* PbBi2O6 (P-31m): DFT (LDA) formation energy from the elements -1.14 eV per atom
* lithium tantalum tungsten oxide (LiTaWO4) (Pm), temperature: 300: Boltzmann equation in PET-MAD, on a structure that the potential relaxed and DFT didn't directionally averaged lattice contribution to the thermal conductivity at 300 K (MLFF + BTE) 22.90 W m⁻¹ K⁻¹, lattice thermal conductivity along the most conductive direction at 300 K from the Boltzmann transport equation with a machine-learned potential 34.27 W m⁻¹ K⁻¹, lattice contribution to the thermal conductivity at 300 K, minimized over direction (Boltzmann equation, ML interatomic potential) 2.33 W m⁻¹ K⁻¹, κ_L,max/κ_L,min at 300 K (MLIP, BTE) 14.72, Tr(κ_L)/3 of the isotope-pure crystal at 300 K from the phonon Boltzmann equation with an ML interatomic potential 23.10 W m⁻¹ K⁻¹, mean frequency-normalised phonon linewidth at 300 K from MLIP-based Boltzmann transport 2.9 %
* Ge2Si (I-4m2): DFT (r2SCAN) lowest Γ-point phonon frequency excluding acoustic modes (imaginary reported as negative) 91.47 1/cm
* 3R-zinc thioindate: hybrid DFT (HSE06) theoretical direct band gap 1.02 eV; vs observed: band gap = 2.86 eV (single crystal, optical absorption at room temperature)
* rocksalt rubidium fluoride: hybrid DFT (HSE06) theoretical band gap 7.64 eV; vs observed: band gap = 10.3 eV
* vanadium(IV) oxide (VO2) (I4/m), at 5 GPa: DFT (PBE) highest spin magnetic moment among all atomic sites 0.771 μB
* La4O4Se3 (Amm2), no spin: r²SCAN+rVV10 calculated density 6.19 g/cm³, cohesive energy 6.47 eV per atom; vs observed: La4O4Se3 (Amm2): density = 6.19 g/cm³ (single crystal, directly measured density)
* cesium strontium iodide (CsSrI3) (P63/mmc): r²SCAN+rVV10 calculated density 4.67 g/cm³, cohesive energy 3.22 eV per atom; vs observed: CsSrI3 (Cmcm): density = 4.25 g/cm³ (single crystal, Eu-doped)
* Au2(Se2O5)(SeO3)2 (C2/c): hybrid DFT (HSE06) theoretical direct band gap 3.33 eV, theoretical band-gap energy (incl. SOC) 3.14 eV
* WMoTe4 (P-6m2): DFT (r2SCAN) largest principal effective mass of holes 7.49 m_e, splitting between the top two valence bands at the VBM 0.24 eV, closest approach in energy of the next band to the lowest conduction band in the vicinity of the CBM 0.22 eV, minimum energy spacing between the highest and second-highest valence bands near the band edge 0.21 eV, r2SCAN mean effective mass m* of the heavier carrier type 0.79 m_e, contrast between the preferred directions of electrons and holes with the r2SCAN functional 10.3
* HfTi2N3Cl3 (Aea2): r²SCAN+rVV10 calculated density 4.15 g/cm³, decomposition energy (negative if stable) 28 meV per atom, cohesive energy 5.83 eV per atom
* rocksalt calcium monosulfide: DFT (r2SCAN) calculated density 2.60 g/cm³, decomposition energy (negative if stable) -399 meV per atom, cohesive energy 4.98 eV per atom; vs observed: density = 2.58 g/cm³ (oldhamite, cubic), cohesive energy = 4.85 eV per atom (rock-salt)
* sodium-doped SnS with a dopant concentration of 10^18.1 cm⁻³, annealed at 350 °C after growth at 350 °C, an anion share of 1 and a hydrogen partial pressure of 10^−4 bar: HSE (33% exact exchange) defect energies in mass action (remark: hydrogen from H2 or its compound with the anion, whichever gives it the lower chemical potential; in holes, at the solubility limit) log₁₀(doping limit/cm⁻³) 19.25
* CuAlSi2As4 (I-4): DFT (r2SCAN) formation energy from the elements -0.24 eV per atom
* rocksalt lutetium monosulfide, +1.5% biaxial strain in the (001) plane: DFT (r2SCAN) theoretical band gap 0.00 eV
* silver bismuth sulphide (AgBiS2) (C2/c): DFT (r2SCAN) (remark: without LO-TO splitting) highest-frequency Γ mode without LO–TO splitting 274 1/cm